crystal, space group, case, measured, method, remark, result
C₅NbTa₄, -, "(001)-oriented film, approximately 9 Å thick, with Ti on the outermost Ta sites", -, DFT-PBEsol, -, calculated bandgap 0.00 eV
Cs₂F₆SbTl, "R3, #146", -, -, r2SCAN shifted to the HSE06 gap+SOC, -, "E_onset (direct absorption, α = 1/μm) 4.51 eV; calculated onset energy in excess of the band gap Eg 0.03 eV; E_onset (direct absorption, α = 10/μm) 5.03 eV; direct optical absorption coefficient α at λ = 589 nm 0.00 per μm; maximum theoretical PV efficiency for a 0.5-micrometer-thick absorber (direct absorption only) 0.0 %"
AsO₆SiY, "P312, #149", -, -, DFT-r2SCAN, -, ΔHf -2.67 eV atom⁻¹
LN-type O₃TiZn, -, Tiᵢ defect, -, DFT-HSE06, -, transition level ε(+3/+4) measured from the VBM 2.86 eV; transition level ε(+3/+4) measured down from the CBM 1.71 eV; transition level ε(+2/+3) measured from the VBM 3.35 eV; transition level ε(+2/+3) measured down from the CBM 1.22 eV
SnS₂(0001) deposited on B₆O(0001), -, -, -, r2SCAN+rVV10 with HSE06 band edges, -, valence band discontinuity ΔEv (positive if higher in the film) 1.06 eV; conduction band discontinuity ΔEc (positive if higher in the film) 0.543 eV
Cu₂O₁₄Sr₉Zn₄, "C2/m, #12", "Hᵢ defect, in the growth environment that most promotes this defect", -, r2SCAN with HSE06 band edges, -, defect formation enthalpy with the Fermi energy at midgap 0.83 eV
SnTe₃Tl₂, "Pnma, #62", -, "density = 7.53 g/cm³ (orthorhombic, directly measured)", r2SCAN+rVV10, -, E_above_hull 0.0 meV/atom; cohesive energy of the solid 2.93 eV atom⁻¹; mass per unit volume 7.44 g cm⁻³; formation energy with SOC -0.273 eV atom⁻¹
CaIr2P2, P3221, -, -, "derived from AMSET without the carriers' screening of phonons (r2SCAN's bands fitted to HSE06's, with spin-orbit coupling), and from the phonons' Boltzmann equation (r2SCAN+rVV10)", -, peak n-type ZT at 600 K with the lattice thermal conductivity scaled from 300 K 0.929
CoGaNbRu, "F-43m, #216", -, -, DFT-r2SCAN, -, unscreened free-electron (Drude) plasma energy 2.78 eV; ħω of the lowest plasmon 16.04 eV; solar absorptance at zero transmittance 48 %; fraction of daylight transmitted by a 10-nm-thick film 18 %; absorptive part ε2 of the interband dielectric function averaged from 800 to 2500 nm 20
monoclinic O₂Zr, "P2₁/c, #14", C_O–Ca_Zr, -, DFT-r2SCAN, -, transition level ε(-2/-1) measured from the VBM 2.88 eV; transition level ε(-4/-2) measured from the VBM 2.96 eV
GaTeZr, "P4/nmm, #129", -, -, DFT-r2SCAN, -, electronic density of states at the Fermi level N(EF) 0.42 per eV per atom
Cd₃SeTe₄Zn₂, "I-4m2, #119", -, -, CAM-B3LYP, -, calculated minimum direct band gap 3.902 eV
Cs3TiTe3, C2/m, -, -, DFT-HSE06, -, calculated lowest direct bandgap 1.87 eV; calculated band gap with SOC 1.87 eV
AsCuIn₂Te₂, "I-4m2, #119", -, -, HSE06+SOC, -, intrinsic conductivity per unit relaxation time (σ/τ) at T = 600 K 0.033 ×10¹⁸ per Ω m s; intrinsic conductivity per unit relaxation time (σ/τ) at T = 900 K 0.24 ×10¹⁸ per Ω m s
LaGaBi2, P21/m, -, -, DFT-HSE06, -, calculated bandgap 0.00 eV
AgBaLaSeTe₂, "Cmcm, #63", valence-band holes, -, HSE06+SOC, -, thermopower S with 1e+18 carriers/cm³ at room temperature 458 μV/K; thermopower S with 1e+19 carriers/cm³ at room temperature 269 μV/K; thermopower S with 1e+20 carriers/cm³ at room temperature 120 μV/K; thermopower S with 1e+21 carriers/cm³ at room temperature 29 μV/K
FeCo2Si3, Cmmm, compare: mixture, -, DFT-PBEsol, -, band gap calculated with the PBEsol functional 0.00 eV
H₂O₃PRb, "P2₁/c, #14", -, "volume = 14.09 Å³/atom (150 K, diffraction)", DFT-r2SCAN, -, volume 14.3 Å3/atom
Hf6ZrTiP2, P4/mmm, -, -, r2SCAN+D3(BJ), -, N(E) within ~0.2 eV of EF 0.605 states/eV per atom; spin polarisation in the vicinity of the Fermi level -13.53 %; maximum local spin moment 0.943 μ_B
Ca3AsN, Pnma, -, -, DFT-r2SCAN, -, incompressibility K 65.3 GPa
Pd contact to BeTe(110), -, -, -, DFT-r2SCAN, -, γ_int -0.473 J/m²
AgBaSb, "P6₃/mmc, #194", "(0001) face, top layer half a layer of Ba, then AgSb", -, r2SCAN+rVV10, "The ionisation energy lies outside the usual range, so it may be wrong", outward relaxation of surface Ba atoms relative to the slab center -0.39 Å
thortveitite (O₇Sc₂Si₂), -, "(010) face, top layer Sc, then 2 O, from the bulk band edges", -, DFT-r2SCAN, -, surface electron affinity χ 1.62 eV
I₆InK₂Tl, "R3, #146", -, -, DFT-PBEsol, -, elastic modulus C13 11.27 GPa; elastic modulus C33 12.51 GPa; elastic modulus C44 6.42 GPa; Poisson's ratio (Voigt–Reuss–Hill average) 0.364; longitudinal acoustic velocity (polycrystalline average) 2.056 km/s; aggregate shear-wave velocity VS 0.951 km/s
GeTa2O6, Cc, -, -, DFT-r2SCAN, -, spontaneous polarisation 27.5 μC/cm²; switching energy barrier ΔE (upper limit) 3.8 meV/atom; upper bound on the polar well depth 3.8 meV/atom; intrinsic coercive field Ec (upper bound) 2.7 MV/cm; energy difference ΔE (non-polar reference minus polar structure) 3.8 meV/atom
GaMg₂SnSr₂, "Pmc2₁, #26", -, -, DFT (LDA), -, N(E) within ~0.4 eV of EF 0.506 states/eV per atom
tinaksite (Ca₂HK₂NaO₂₀Si₇Ti), -, -, -, DFT-r2SCAN, -, single-crystal elastic constant C24 -11.3 GPa; single-crystal elastic constant C25 1.4 GPa; single-crystal elastic constant C26 -2.4 GPa; single-crystal elastic constant C34 -13.3 GPa; single-crystal elastic constant C35 7.4 GPa; single-crystal elastic constant C36 1.3 GPa
Cr₂S₄V, "Cm, #8", 300 K, -, DFT-r2SCAN, -, lattice heat conductivity 12 W/mK; lattice contribution to thermal conductivity in the isotopically pure limit 12 W/mK; lattice thermal conductivity at a grain size of 100 nm 6.8 W/mK; lattice thermal diffusivity 5.2 mm²/s; volumetric heat capacity at constant volume 2.21 MJ/(m³ K); heat-capacity-weighted anharmonic phonon linewidth as a percentage of frequency 0.73
Cl₅CuRb₂Sr, "Cmc2₁, #36", -, -, r2SCAN+rVV10 shifted to the HSE06 gap, -, na(589 nm) 1.70; refractive index along the b axis at 589 nm 1.67; refractive index at 589 nm for light polarized along c 1.67
MgPtZn4, P6/mmm, -, -, DFT-r2SCAN, -, real relative permittivity (n² − k²) at 633 nm -15; imaginary part of the dielectric function at 633 nm 23
TaMo2O6, P42nm, -, -, r2SCAN+U, -, maximum sphere-projected spin moment 1.69 μ_B; splitting between spin-up and spin-down bands averaged over the top 1 eV of filled states 0.077 eV; avg. spin splitting (CBM to CBM + 1 eV) 0.059 eV; total energy of the lowest non-AM ordering minus that of the lowest AM ordering 1.9 meV per magnetic atom
FePt2Cd, P4/mmm, -, -, DFT-r2SCAN, -, density of states at the Fermi level with spin-orbit coupling 0.27 per eV per atom